{"compound": "rhombohedral Co1 O6 V3", "space_group": "R3", "method": "r²SCAN+rVV10", "D_calc [g/cm^3]": 5.26, "cohesive energy [eV per atom]": 6.11, "DOS at the Fermi level [per eV per atom]": 0.391}
{"compound": "layered perovskite Sr₂TiO₄", "system": "biaxially strained by -3% in the (001) plane", "method": "WC", "hole conductivity effective mass (directional harmonic mean) [m0]": 1.348, "strain energy per atom [meV/atom]": 24.54, "average in-plane normal stress (+ tensile, − compressive) [GPa]": -10.41}
{"compound": "tetragonal ordered AlAs₀.₅Sb₀.₅", "space_group": "P-4m2", "system": "-2.4% uniaxial deformation along [001]", "method": "PET-OMat-S (machine-learned potential)", "average volume per atom [Å^3/atom]": 26.5}
{"compound": "Sb2Se2Te", "space_group": "R3m", "system": "sheet, 2 layers", "method": "SevenNet-0+D3(BJ) (machine-learned potential)", "cleavage energy [J m-2]": 0.42}
{"compound": "rhombohedral F6 Fe1 Zr1", "space_group": "R-3", "method": "r²SCAN", "largest site-resolved magnetic moment [μB]": 3.45, "saturation magnetic polarisation Js [T]": 0.00}
{"compound": "rhombohedral F3 Li1 Mn1", "space_group": "R3c", "method": "r²SCAN", "largest site-resolved magnetic moment [μB]": 4.19, "saturation magnetic polarisation Js [T]": 0.00, "energy of the lowest non-ferromagnetic order relative to the ferromagnetic state [meV per magnetic atom]": -25}
{"compound": "hexagonal B1 Fe1 V1", "space_group": "P-62m", "system": "nonmagnetic calculation", "method": "PBE", "average volume per atom [Å^3/atom]": 9.5}
{"compound": "tetragonal Cs1 Rb1 Se1", "space_group": "P4/nmm", "method": "r²SCAN+rVV10", "compression modulus [GPa]": 15}
{"compound": "tetragonal Cd1 Cr1 Mn1 O4", "space_group": "P4₁22", "method": "r²SCAN+U", "magnetic moment [μB/atom]": 0.00}
{"compound": "BeGeAs2", "space_group": "I-42d", "method": "HSE06", "computed band gap [eV]": 1.30}
{"compound": "rhombohedral Bi2 Sb2 Te3", "space_group": "R-3m", "system": "temperature: 300, doping: 20", "method": "r²SCAN", "two-signed thermopower at 300 K [μV K⁻¹]": 0}
{"compound": "tetragonal Al4 La1", "space_group": "I4/mmm", "system": "with the lattice vectors of SrAl₄", "method": "r²SCAN", "N(E) within ~0.2 eV of EF [states/eV per atom]": 0.496}
{"compound": "triclinic Ba2 Nb3 O12 Sb1", "space_group": "P1", "method": "r²SCAN", "magnetic moment [μB/atom]": 0.00}
{"compound": "trigonal Ag1 Al2 Cu1", "space_group": "P3m1", "method": "PBEsol", "length of lattice vector a [angstrom]": 2.850, "cell length c [angstrom]": 8.508, "D_calc [g/cm^3]": 6.252, "average nearest-neighbor distance [angstrom]": 2.623}
{"compound": "MoSeTe", "space_group": "P-3m1", "system": "sheet, 2 layers", "method": "PBE+D2", "cleavage energy [J m-2]": 0.53}
{"compound": "trigonal Ag1 Cu1 Sn2", "space_group": "P-3m1", "method": "SevenNet-0 (machine-learned potential)", "compression modulus [GPa]": 63}
{"compound": "Ba2(NH2)2S", "space_group": "C2/m", "method": "r²SCAN", "computed band gap [eV]": 3.03}
{"compound": "trigonal As3 Li1 Pt3 Ti2", "space_group": "P3m1", "method": "r²SCAN", "formation energy [eV per atom]": -0.82}
{"compound": "tetragonal Ba1 I1 N3", "space_group": "I4/mmm", "method": "r²SCAN", "magnetic moment [μB/atom]": 0.00}
{"compound": "monoclinic Ca1 H8 Mg3 Ni2", "space_group": "C2/c", "method": "r²SCAN+rVV10", "mh* along the lightest direction [m0]": 1.04, "maximum eigenvalue of the hole effective-mass tensor [m0]": 3.71, "m*_DOS,h [m0]": 4.34, "energy separation between the highest and second-highest valence bands at the VBM k-point [eV]": 0.37, "smallest energy separation to the next band among states near the valence band maximum [eV]": 0.00, "magnitude of the exchange splitting of the valence band edge [eV]": 0.00}
{"compound": "T2-MgAl₂C₂", "space_group": "P-3m1", "system": "+1% uniaxial deformation along [11-20]", "method": "mBJ", "remark": "doubtful", "hole conductivity effective mass (directional harmonic mean) [m0]": 0.656}
{"compound": "K3Al2V3O12", "space_group": "Ia-3d", "method": "HSE06", "computed band gap [eV]": 4.87}
{"compound": "PbMgS2", "space_group": "R-3m", "method": "r²SCAN", "magnetic moment [μB/atom]": 0.00}
{"compound": "orthorhombic Ge2 O7 Sr1 Zn2", "space_group": "Cmcm", "method": "r²SCAN", "formation energy [eV per atom]": -2.06}
{"compound": "AlSb", "space_group": "F-43m", "system": "+3% uniaxial strain along [110]", "method": "MACE-MPA-0 (machine-learned potential)", "strain energy per atom [meV/atom]": 5.432, "σ (uniaxial, tension positive) [GPa]": 1.913}
{"compound": "antifluorite Na₂Se", "space_group": "Fm-3m", "system": "+3% uniaxial deformation along [001]", "method": "PBEsol", "D_calc [g/cm^3]": 2.633, "average nearest-neighbor distance [angstrom]": 2.948, "minimum first-shell coordination distance d_min of Na [angstrom]": 2.948, "longest Na–X distance (X = first-shell neighbor) [angstrom]": 2.948, "average transverse strain [%]": -0.712, "experiment": "unstrained Na2Se (Fm-3m): density = 2.62 g/cm³ (298 K)"}
{"compound": "rhombohedral N1 Sc2", "space_group": "R-3m", "method": "r²SCAN", "r2SCAN electron-phonon resistivity at 300 K in the lowest-resistivity direction [μΩ cm]": 24.25, "r2SCAN electrical resistivity anisotropy ratio (max/min)": 3.93, "r2SCAN electron-phonon resistivity at 77 K in the Ziman approximation [μΩ cm]": 2.05, "phonon-limited (1/ρ)(dρ/dT) at T = 300 K from r2SCAN [% per K]": 0.44, "r2SCAN Drude scattering time τ at 300 K [fs]": 12.1, "plasma energy ħω_p (r2SCAN) [eV]": 3.54}
{"compound": "orthorhombic Ca1 Pd1 Sb1", "space_group": "Pnma", "method": "PBE", "D_calc [g/cm^3]": 6.44, "energy relative to competing phases [meV/atom]": -116, "cohesive energy [eV per atom]": 3.70, "DOS at the Fermi level [per eV per atom]": 0.49}
{"compound": "tetragonal B1 F5 Na2", "space_group": "I4₁/amd", "method": "r²SCAN+rVV10", "remark": "without LO-TO splitting", "highest Γ-point phonon frequency [cm⁻¹]": 1084}
{"compound": "cubic CdF₂", "system": "at p = 6 GPa", "method": "r²SCAN", "computed minimum direct band gap [eV]": 4.333, "experiment": "CdF2 (Fm-3m) at ambient pressure: smallest direct gap = 8.4 eV"}
{"compound": "Ba7Ga2Bi6", "space_group": "R3", "method": "r²SCAN", "formation energy [eV per atom]": -1.02}
{"compound": "rhombohedral Al1 Os3 Ru1 Si3", "space_group": "R3", "method": "r²SCAN", "attenuation length at a wavelength of 30.4 nm from time-dependent DFT [nm]": 23.8, "attenuation length at a wavelength of 58.4 nm from time-dependent DFT [nm]": 7.3, "TDDFT reflectance at 30.4 nm [%]": 1.03, "TDDFT reflectance at 58.4 nm [%]": 36.0}